Simulation summary

| Compound | Symmetry | System | measured | Method | Remark | Result |
|---|---|---|---|---|---|---|
| Li3LaBi2 | P-3m1 | holes | - | r2SCAN + SOC | The undoped crystal's own electrons and holes change the coefficient by 10 μV/K or more up to 10¹⁹ per cm³ at 300 K, up to 10²⁰ at 600 K and up to 10²⁰ at 900 K, and the second set's often at heavier doping and lower temperature too. Those values, of which some even have their sign reversed, hang on the overlap, and on giving electrons and holes the same relaxation time. r2SCAN can close a real gap. HSE06 gives these bands no gap | peak relaxation-time-normalized power factor at room temperature with S at least 100 μV K⁻¹ in absolute value 4.7 ×10¹⁰ W/(m K² s); peak relaxation-time-normalized power factor at 600 K with S at least 100 μV K⁻¹ in absolute value 14 ×10¹⁰ W/(m K² s); peak relaxation-time-normalized power factor at 900 K with S at least 100 μV K⁻¹ in absolute value 33 ×10¹⁰ W/(m K² s) |
| intermetallic MnPt7 | No. 225 | (111) facet, outermost layer MnPt3, subsurface 4 Pt | - | r²SCAN | - | WF 5.31 eV |
| RaMn2O4 (radium manganese oxide) | No. 11 | - | - | r2SCAN+U | - | Mn spin moment magnitude (with SOC) 3.30 μ_B |
| MnGa2Se4 (manganese gallium selenide) | No. 121 | - | MnGa2Se4 (low-pressure tetragonal phase, I-4): bulk modulus = 44 GPa (high-pressure X-ray diffraction) | r²SCAN | - | bulk modulus B_0 42 GPa |
| MgZn3Se4 (magnesium zinc selenide) | No. 121 | point defect H_i, optimal growth conditions for forming the defect | - | r2SCAN with HSE06 band edges | - | E_form at the VBM (q = +1) 0.61 eV; E_form at the VBM (q = -1) 4.00 eV |
| MoB2(10-14)/Ca4P2O(101) | - | - | - | r2SCAN+rVV10 | this method failed a lab check: work of separation | W_sep 1.92 J/m2 |
| Ba2SSb2Sc2 | No. 139 | - | - | r2SCAN+rVV10 | - | n(Ba 5p) per atom summed over filled states 6.0; occupied Ba 5p band centre relative to E_F -14.54 eV; n(Sc 3d) per atom summed over filled states 1.9; occupied Sc 3d band centre relative to E_F -2.77 eV; n(Sb 5s) per atom summed over filled states 1.7; occupied Sb 5s band centre relative to E_F -9.58 eV |
| a-O63.64La18.18Hf18.18 | - | point defect S_O, site-to-site average | - | HSE | this method failed its lab check; a learned potential made the glass | effective correlation energy U for charge state +1 -1.43 eV; effective correlation energy U for charge state 0 3.55 eV |
| RuCoNiSi6 (ruthenium cobalt nickel silicide) | No. 44 | - | - | WC | doubtful: it includes the strain energy of another functional's geometry | heat of formation -0.45 eV per atom |
| Cu5MnRh6O13 (copper manganese rhodium oxide) | No. 187 | - | - | r2SCAN+U | - | heat of formation -0.98 eV per atom |
| Mg2HgSe3 (magnesium mercury selenide) | No. 9 | temperature: 300, mass of: Hg, mass: 24.3 | - | Boltzmann equation in r2SCAN, with Hg's mass set to 24.3 | - | r2SCAN BTE 4ph share of heat-carrying phonon scattering at room temperature with mass substitution on one element 26.4 %; κ-weighted median phonon MFP at room temperature with mass substitution on one element (Boltzmann transport, r2SCAN meta-GGA) 80.7 nm; BTE-calculated LTC along the a axis at room temperature using r2SCAN with one element assigned a different mass 4.60 W m⁻¹ K⁻¹; b-axis lattice thermal conductivity at room temperature (BTE, r2SCAN) with the atomic mass of one element changed 4.47 W m⁻¹ K⁻¹; c-axis lattice thermal conductivity at room temperature from the Boltzmann transport equation in r2SCAN with the atomic mass of one element altered 4.84 W m⁻¹ K⁻¹ |
| intermetallic La3Ni8Sn | No. 160 | - | - | r²SCAN | - | elastic constant C11 154 GPa; elastic constant C12 96.3 GPa; elastic constant C13 86.7 GPa; elastic constant C33 179 GPa; elastic constant C44 24.6 GPa; elastic constant C14 -2.8 GPa |